Volume: calculated and measured

K6Ti2O7 (P21/c). Calculations give 19.08 Å³/atom with r2SCAN meta-GGA, 18.69 Å³/atom with r2SCAN+rVV10 and 19.38 Å³/atom with HSE06 hybrid DFT. Experiment gives 19.16 Å³/atom (diffraction).

EuMg3SiN4 (I41/a). Calculations give 12.41 Å³/atom with r2SCAN meta-GGA. Measurements give 12.47 Å³/atom (293 K, diffraction).

Na2UO4 (Pccn). Calculations give 15.06 Å³/atom with the RPA on the volume (on PBEsol's orbitals), 14.86 Å³/atom with r2SCAN meta-GGA and 14.74 Å³/atom with r2SCANh. Measurements give 14.49 Å³/atom (diffraction).

LiInF4 (Pbcn). Calculations give 11.53 Å³/atom with r2SCAN meta-GGA, 11.77 Å³/atom with HSE06 hybrid DFT, 11.95 Å³/atom with SevenNet-0+D3(BJ) (machine-learned potential), 11.57 Å³/atom with the RPA on the volume (on PBEsol's orbitals) and 11.65 Å³/atom with GGA-PBEsol. Experiment gives 11.54 Å³/atom (diffraction).

Li2Pb9(P4O13)2(P2O7)2 (P-1). Calculations give 13.65 Å³/atom with r2SCAN meta-GGA. In the lab it is 13.73 Å³/atom (296 K, diffraction).

monoclinic CeTaO4. Calculations give 13.44 Å³/atom with r2SCAN meta-GGA and 13.48 Å³/atom with r2SCAN+U. In the lab it is 13.36 Å³/atom (diffraction).

RbNb3VCl11 (Pnma). Calculations give 24.18 Å³/atom with r2SCAN+U. Experiment gives 23.35 Å³/atom (293 K, diffraction).

CaAlTaO5 (P21/c). Calculations give 12.59 Å³/atom with r2SCAN meta-GGA. In the lab it is 12.47 Å³/atom (170 K, diffraction).